First-principles data

* Na2TmTl5 (P4/mmm): PBEsol, quasi-harmonic to first order mean linear thermal expansion at 300 K by PBEsol 32.2 10⁻⁶/K, mean Grüneisen parameter at 300 K by PBEsol 1.73
* gamma-selenious anhydride: r2SCAN+rVV10 density 4.42 g/cm³, energy above competing phases 5 meV/atom, cohesive energy 3.55 eV/atom; vs experiment: SeO2 (selenolite, tetragonal, P42/mbc): density 4.161 g/cm³ (299 K, X-ray diffraction)
* SrSn3S4 (No. 160): r2SCAN+rVV10 density 4.49 g/cm³, energy above competing phases 43 meV/atom, cohesive energy 4.06 eV/atom
* Ba2HfSnO6 (No. 139): a calculation of effective masses (r2SCAN on HSE06's structure, without spin-orbit coupling) hole mass in the lightest direction 1.70 mₑ, hole mass in the heaviest direction 2.22 mₑ, holes' distance to the next band at their edge 0.00 eV, electrons' least distance to the next band, among the states near their edge 0.71 eV, holes' least distance to the next band, among the states near their edge 0.00 eV, distance from the electrons' edge to the other spin's 0.00 eV
* molybdenum(IV) selenide (MoSe2), two-dimensional structure, biaxial in-plane strain ε = -0.5%: PBEsol energy relative to the unstrained cell 0.738 meV/atom, mean in-plane stress, positive in tension -0.733 N/m
* FeGe2N4 (No. 122): r2SCAN density 5.25 g/cm³, energy above competing phases 284 meV/atom, cohesive energy 4.38 eV/atom, states at Fermi level 0.27 per eV per atom
* NpWB4 (Pbam): r2SCAN (remark: the magnetic order is undecided) largest atomic moment 3.10 μB, magnetisation 0.00 T, size of the spin polarisation at Fermi level 0.0 %, lead of parallel spins over the best other order -39 meV per magnetic atom
* Cs2Pt3Se4 (No. 69): PBE volume 31.5 Å³/atom
* Ba2ZnF6 (No. 139): HSE06 calculated least direct gap 8.12 eV
* UPdSb (P63mc): r2SCAN energy given off in reacting with ice 2.01 eV per molecule
* Mn3CSb (No. 166): r2SCAN energy of formation -0.09 eV/atom
* U2NiGa6 (No. 225): r2SCAN net moment 0.00 μB/atom
* P-aurous bromide: HSE06 with spin-orbit coupling excess of the least direct gap over the band gap by HSE06 with spin-orbit coupling 0.06 eV, narrowing of HSE06's band gap by spin-orbit coupling 0.10 eV
* trizinc diarsenide (Zn3As2) (No. 137): HSE06 energy of formation -0.23 eV/atom; vs experiment: Zn3As2 (I41/acd): formation enthalpy -136.4 kJ/mol (emf of a molten-salt cell)
* BeMn(BO3)2 (R-3): r2SCAN+U density 3.94 g/cm³
* CaLuCuTe3 (No. 160): r2SCAN net moment 0.00 μB/atom
* WS2 with 25% MoS2, doped with 10^20.5 cm⁻³ Nb, grown at 1100 °C with anion share 0.92: r2SCAN log10 of the holes per cm³ 20.50, acceptor level 0.107 eV, supersaturation -0.254 eV
* Si2CGe (No. 31), Al_Si (3-fold site), 25% Al substitution: LDA (remark: doubtful) density of states within about 0.4 eV of the Fermi level 0.082 states/eV per atom
* BAlP2 (No. 160): PBEsol lowest optical phonon at the zone centre (negative if imaginary) 129.7 cm⁻¹, mean electronic relative permittivity 9.942, long-wavelength refractive index (mean over directions) 3.153
* B2 MgAu, -2.4% strain applied along the [001] axis: PET-OMat-S (machine-learned potential) volume 17.9 Å³/atom; vs experiment: unstrained MgAu (Pm-3m): volume 17.48 Å³/atom (diffraction)
* Sr3Pd13Sb2 (No. 123): r2SCAN energy of formation -0.43 eV/atom
* high quartz (silicon(IV) oxide), biaxially strained by +1.2% in the (0001) plane: Tersoff (force field) energy relative to the unstrained cell 1.335 meV/atom, mean in-plane stress, positive in tension 1.253 GPa
* barium orthothiosilicate (Ba2SiS4) (No. 40): r2SCAN+rVV10 density 3.65 g/cm³, energy above competing phases 71 meV/atom, cohesive energy 4.93 eV/atom; vs experiment: Ba2SiS4 (orthorhombic, Pnma): density 3.936 g/cm³ (single crystal, X-ray density)
* Lu2PtZn (No. 225): r2SCAN volume 20.1 Å³/atom
* Pd2Pt4Si3 (No. 119): PBE volume 15.8 Å³/atom
* NiAuF4 (No. 2): r2SCAN+U largest atomic moment 1.70 μB, magnetisation 0.15 T, lead of parallel spins over the best other order 1 meV per magnetic atom
* α-germanium(II) selenide (No. 62): r2SCAN+D4, averaged at 300 K mean hole mass 0.12 mₑ
* Ba2InSbSe5 (No. 36): PBE net moment 0.00 μB/atom
* half-Heusler yttrium platinum bismuth: PET-OMAD-S (machine-learned potential) (remark: without LO-TO splitting) top optical phonon 165 cm-1
* aluminium (Al) (No. 225): r2SCAN volume 15.9 Å³/atom; vs experiment: volume 16.60 Å³/atom (diffraction)
* ScCr2Si6 (C222): r2SCAN net moment 0.00 μB/atom
* TaVC2 (P-3m1): revPBE density of states within about 0.2 eV of the Fermi level 0.583 states/eV per atom, mean Fermi velocity 3.299 10⁵ m/s